Computed values

At the DFT-r2SCAN level, TaRh2Ir (P4/mmm) shows a shear modulus of 185 GPa, a Young's modulus of 462 GPa, a Poisson ratio of 0.25, a density of 16.5 g/cm³, a hydrostatic bulk modulus of 308 GPa and a universal anisotropy index of 0.30.
According to DFT-r2SCAN, CaAsO3 (P-1) has a computed band gap of 4.41 eV.
According to spin-polarised G₀W₀@HSE06 (with r²SCAN+U's spin-orbit coupling added), Cu3MnInSnO6 (#5) (start: HSE06) has a band gap by G0W0 from HSE06 with spin-orbit coupling of 2.43 eV, a splitting of the conduction edge between the spins by G0W0 from HSE06 with spin-orbit coupling of 0.00 eV and a margin from the conduction edge up to the lowest empty d level by G0W0 from HSE06 with spin-orbit coupling of 3.38 eV.
According to DFT-r2SCAN, Ta6Mo12Ga5AlB24 (#47) has a density of 9.62 g/cm³, an energy above competing phases of 48 meV/atom, a cohesive energy of 6.38 eV/atom and a states at Fermi level of 0.25 per eV per atom.
At the DFT-r2SCAN level, IrSiS (#14) (temperature: 600 K) shows a lattice thermal conductivity (a) of 12 W/(m K), a lattice thermal conductivity (b) of 15 W/(m K) and a lattice thermal conductivity (c) of 13 W/(m K).
According to r²SCAN with HSE06 band edges, the copper vacancy in 2H-CuInO2 has a unpaired electrons (charge 0) of 1 and a unpaired electrons (charge -1) of 0.00.
At the r²SCAN with spin–orbit coupling level, Cr4SnTe8 (#166) shows a spin magnetisation of 0.34 T.
At the DFT-r2SCAN level, UO2(H3PO2)(H2PO2)2 (#19) shows a bulk over shear modulus of 1.50, a longitudinal sound speed of 3.00 km/s, a transverse sound speed of 1.78 km/s, a mean sound speed of 1.97 km/s, a Debye temperature of 257 K and a minimum lattice thermal conductivity of 0.70 W/(m K).
At the r²SCAN+U shifted to the HSE06 gap level, Ag3FeF7 (#8) shows a computed onset above band gap of 0.09 eV, an onset of direct absorption at 10 per μm of 1.18 eV and an efficiency of an ideal solar cell 0.5 μm thick by direct absorption of 26.3 %.
According to SevenNet-0 (machine-learned potential), ordered Sc3Sn0.5Ge0.5S2 (#12) (uniaxial strain ε = +2% along [010]) has an energy relative to the unstrained cell of 1.331 meV/atom and a uniaxial stress, positive in tension of 1.071 GPa.
At the r²SCAN+rVV10 level, InSnBr2Cl (#44) shows an electrons per atom (filled shells, In 5s) of 1.4, a band centre from the valence band top (filled shells, In 5s) of -4.08 eV, an electrons per atom (filled shells, In 5p) of 1.2, an electrons per atom (filled shells, Sn 5s) of 1.9, a band centre from the valence band top (filled shells, Sn 5s) of -5.82 eV and an electrons per atom (filled shells, Sn 5p) of 1.6.
According to DFT-r2SCAN, Sc3AgN (#221) has a nearest neighbours (Sc–N) of 2.21 Å and a nearest neighbours (Sc–Ag) of 3.13 Å.
According to r²SCAN+U+rVV10, V3OF11 (#2) has a mean electron mass of 17.00 electron masses.
At the DFT-r2SCAN level, BaSrPdAu (#216) shows a nearest neighbours (Ba–Au) of 3.33 Å, a nearest neighbours (Ba–Pd) of 3.33 Å and a nearest neighbours (Sr–Pd) of 3.33 Å.
At the r²SCAN+rVV10 level, ordered Ga0.75Al0.25P (#121) shows a computed band gap of 1.83 eV.
At the r²SCAN shifted to the HSE06 gap level, K3SmTb2O6 (#12) shows a refractive index at 589 nm (perpendicular to the ab plane) of 1.79, a refractive index at 589 nm (along a) of 1.87 and a refractive index at 589 nm (along b) of 1.87.
At the r²SCAN+rVV10 level, C12H16Br2MnN8 (C2/c) shows a Curie Weiss temperature of -0.43 K.
At the DFT-r2SCAN level, NiAl2ZrN4 (#25) shows a volume of 11.9 Å³ per atom.
According to r²SCAN with spin–orbit coupling, CrSnTe3 (#148) has an orbital moments (spins along c, Te) of 0.010 μB.
According to DFT-r2SCAN, Mg4NiAg3 (P4/mmm) has a wavelength (dip in reflectance) of 620 nm and a reflectance (dip in reflectance) of 64 %.
According to DFT-r2SCAN, CrPa8S17 (#12) has a computed band gap of 0.00 eV.
At the DFT-HSE06 level, the neutral iridium vacancy in IrPt3Ge4 (#6) (32-site supercell, all Δμ = 0 relative to the elemental phases) (remark: doubtful: it includes the strain energy of another functional's geometry) shows a defect formation energy of 1.41 eV.
At the Boltzmann equation in PET-MAD, on a structure that the potential relaxed and DFT didn't level, MgCoGaO4 (#91) (temperature: 300) shows a mean lattice thermal conductivity at 300 K by the Boltzmann equation in a learned potential of 26.63 W/(m K), a lattice thermal conductivity in its best direction at 300 K by the Boltzmann equation in a learned potential of 30.36 W/(m K), a lattice thermal conductivity in its worst direction at 300 K by the Boltzmann equation in a learned potential of 24.76 W/(m K), a ratio of the best direction's lattice thermal conductivity to the worst's at 300 K by the Boltzmann equation in a learned potential of 1.23, a mean lattice thermal conductivity with one isotope of each element at 300 K by the Boltzmann equation in a learned potential of 26.88 W/(m K) and a mean width of the phonons, as a share of their frequency, at 300 K by the Boltzmann equation in a learned potential of 0.88 %.
According to r²SCAN with spin–orbit coupling, Rb2K3S3 (I4/m) has a r2SCAN gap with the coupling of 1.85 eV.
As measured, AgGaTe2 (I-42d) has a band gap of 1.32 eV (chalcopyrite, direct) and a band gap of 1.32 eV. At the DFT-HSE06 level, chalcopyrite AgGaTe2 shows a computed least direct gap of 1.24 eV, a computed band gap with spin-orbit coupling of 1.02 eV and a computed least direct gap with spin-orbit coupling of 1.02 eV.
According to r²SCAN with spin–orbit coupling, free holes in Te2SO7 (#31) has a Seebeck coefficient at 900 K (doping 1e+18 per cm³) of 736 μV/K, a Seebeck coefficient at 900 K (doping 1e+19 per cm³) of 537 μV/K, a Seebeck coefficient at 900 K (doping 1e+20 per cm³) of 339 μV/K and a Seebeck coefficient at 900 K (doping 1e+21 per cm³) of 145 μV/K.
At the DFT-r2SCAN level, Sc3Ti3Ru2Al4 (#139) shows a volume of 16.7 Å³ per atom.
According to DFT-r2SCAN, V3C2As2 (#194) has an energy of formation of -0.38 eV per atom.
At the DFT-r2SCAN level, Sc2ReB3 (#63) shows a net moment of 0.00 μB per atom.
At the DFT-r2SCAN level, the (110) face of Fe2Co3Pd5 (#123) shows a surface energy of 2.03 J/m².
According to DFT-r2SCAN, CeHo2TmN4 (#10) has a net moment without the 4f moments of Ho and Tm of 0.53 μB per formula unit, a magnetisation without the 4f moments of Ho and Tm of 0.053 T and a spin polarisation at Fermi level percent without the 4f moments of Ho and Tm of 69.
At the DFT-r2SCAN level, Y2Pd2Ga (#71) shows an elastic constant (C44) of 13.9 GPa, an elastic constant (C55) of 25.9 GPa and an elastic constant (C66) of 50.8 GPa.